DFT-HSE06 gives tetragonal spinel cobalt manganite a maximum magnetic moment on an individual atom of 3.30 μB, a magnetization of 0.00 T and an energy gain of the FM state over the most stable alternative spin configuration of -63 meV per magnetic atom. As measured, CoMn2O4 (spinel) has a saturation moment per atom of 0.014 μB (4 K).

DFT-r2SCAN predicts that zinc monoselenide (ZnSe) [P63mc, no. 186] has a modulus of rigidity (G) of 30.0 GPa, a tensile modulus of 78.0 GPa, a Poisson ratio (ν) of 0.30, a volumetric mass density of 5.27 g/cc, a K of 65.2 GPa and a universal anisotropy of 0.17. In experiments on ZnSe (F-43m), the shear modulus is 28.5 GPa (polycrystal), the Young's modulus is 70.3 GPa (polycrystal, CVD material) and the Poisson's ratio is 0.28 (polycrystal, CVD). In experiments on ZnSe (phase not stated), the density is 5.28 g/cm³ (4 K). In experiments on ZnSe (zincblende, F-43m), the bulk modulus is 62 GPa (ultrasonic).

DFT-r2SCAN gives rutile palladium(IV) oxide a Re ε_r at 633 nm wavelength of 7.4 and an imaginary permittivity ε″ at 633 nm of 4.2.

DFT-PBEsol gives the sodium gold selenide NaAuSe [Cmcm, no. 63] (remark: doubtful: it relaxed to a cell whose proportions differ from the given one's by over 8%) a cell volume per atom of 24.1 Å³ per atom.

r2SCAN+rVV10 gives P63/mmc BN(0001) on P63/mmc WS2(0001), fit 2 a work of separation of 0.372 J m-2, a minimum interfacial distance of 3.23 Å and a dipole-induced potential shift at the interface of -0.155 eV.

optPBE-vdW predicts that Ta3Cr intermetallic [P4/mmm, no. 123] (remark: without LO-TO splitting) has a top zone-centre optical mode of 247 cm⁻¹.

DFT-HSE06 gives Cu7FeLa6O20Sr2 [Pm, no. 6] a computed minimum direct band gap of 1.70 eV.

DFT-r2SCAN gives PScTe [Pnma, no. 62] a principal component of the electric field gradient at the tellurium site of 5.87 ×10²¹ V/m² and a (V_xx − V_yy)/V_zz at the Te site of 0.28.

r2SCAN + spin-orbit coupling predicts that mobile holes (h⁺) in yttrium scandium aluminum oxide Y2ScAlO6 [P21/c, no. 14] has a S (300 K, doping 1e+18 cm⁻³) of 595 uV/K, a S (300 K, doping 1e+19 cm⁻³) of 398 uV/K, a S (300 K, doping 1e+20 cm⁻³) of 218 uV/K and a S (300 K, doping 1e+21 cm⁻³) of 117 uV/K.

DFT-r2SCAN predicts that Br2ClInSr [P21/m, no. 11] has a cell volume per atom of 34.5 Å³ per atom.

r2SCAN+rVV10 with HSE06 band edges predicts that LaPb3(111)/BaZnO2(10-10) (remark: this method failed a lab check: a barrier's change between two metals on one substrate) has an n-type Schottky barrier of 1.16 eV and a p-type Schottky barrier of 2.82 eV.

DFT-r2SCAN predicts that spinel magnesium thioaluminate(100) surface has a specific surface energy of 0.50 J m-2.

DFT-r2SCAN predicts that CuGaSSe [I212121, no. 24] has a band gap temperature coefficient near 300 K at fixed lattice (r2SCAN phonons) of -0.133 meV/K.

DFT-r2SCAN predicts that AgHgRhCl6 [P-31c] has a silver 4d occupation number per atom of 9.9, an Ag 4d-band center vs. VBM (occupied states) of -1.99 eV, a mercury 5d occupation number per atom of 10, a Hg 5d-band center vs. VBM (occupied states) of -5.79 eV, a rhodium 4d occupation number per atom of 7.6 and a Rh 4d-band center vs. VBM (occupied states) of -2.21 eV.

DFT-r2SCAN gives the aluminum zirconium nitride AlZr3N2 [P63/mmc, no. 194] a volumetric mass density of 6.11 g/cc, a decomposition energy (negative if stable) of 46 meV atom⁻¹, a cohesive energy of 6.48 eV per atom and a DOS(E_F) of 0.39 per eV per atom.

r2SCAN+rVV10 predicts that KSbSe2 [P-1, no. 2] has a mean Bader charge on potassium atoms of 0.81 e, a mean Bader charge on antimony atoms of 0.92 e and a mean Bader charge on selenium atoms of -0.87 e.

DFT-r2SCAN gives SbSc3Se2 [C2/c, no. 15] a bulk modulus K of 80 GPa.

r2SCAN+U gives CoCu2O5Si [C2/m, no. 12] (at 300 kelvin) a median speed of the phonons responsible for heat conduction along the hardest heat-flow direction of 2.2 km s⁻¹ and a median lifetime of heat-carrying phonons along the direction of lowest thermal conductivity of 14 ps.

DFT-r2SCAN predicts that calcium tetraborate (CaB4O7) [Pmn21, no. 31] has a slope of E_g versus pressure of 32.2 meV/GPa, a computed ∂E_g/∂(ln V) of -4.62 eV, a computed hydrostatic deformation potential of the lowest direct gap (dE/d ln V) of -3.90 eV and a K of 144 GPa.

r2SCAN+U predicts that Cs2Ni(SO4)2·6H2O [P21/c] has a Pugh ratio (K/G) of 2.88, a longitudinal sound velocity of 3.78 km s⁻¹, a shear-wave speed c_s of 1.84 km s⁻¹, a v_m of 2.07 km s⁻¹, a Debye temperature θ_D of 273 K and a κ_ph,min of 0.81 W/mK.

MS0 predicts that GeP2Sb2SiZn2 [P1, no. 1] ((1,1) superlattice) has a computed bandgap energy of 0.95 eV.

r2SCAN+rVV10 predicts that Ag2ZnI3Br [Pmn21] has a silver 4d occupation number per atom of 9.9, an Ag 4d-band center vs. VBM (occupied states) of -2.66 eV, a zinc 3d occupation number per atom of 10, a Zn 3d-band center vs. VBM (occupied states) of -6.54 eV, an iodine 5p occupation number per atom of 5.5 and an I 5p-band center vs. VBM (occupied states) of -2.13 eV.

PET-OMat-S (machine-learned potential) predicts that mercury(II) selenide (HgSe) [P42/mnm, no. 136] has a cell volume per atom of 32.5 Å³ per atom. Experiment gives HgSe (F-43m) a volume of 27.98 Å³/atom (diffraction).

DFT-r2SCAN gives Pu3Al [Pm-3m] a total magnetic moment per atom of 4.39 Bohr magnetons per atom.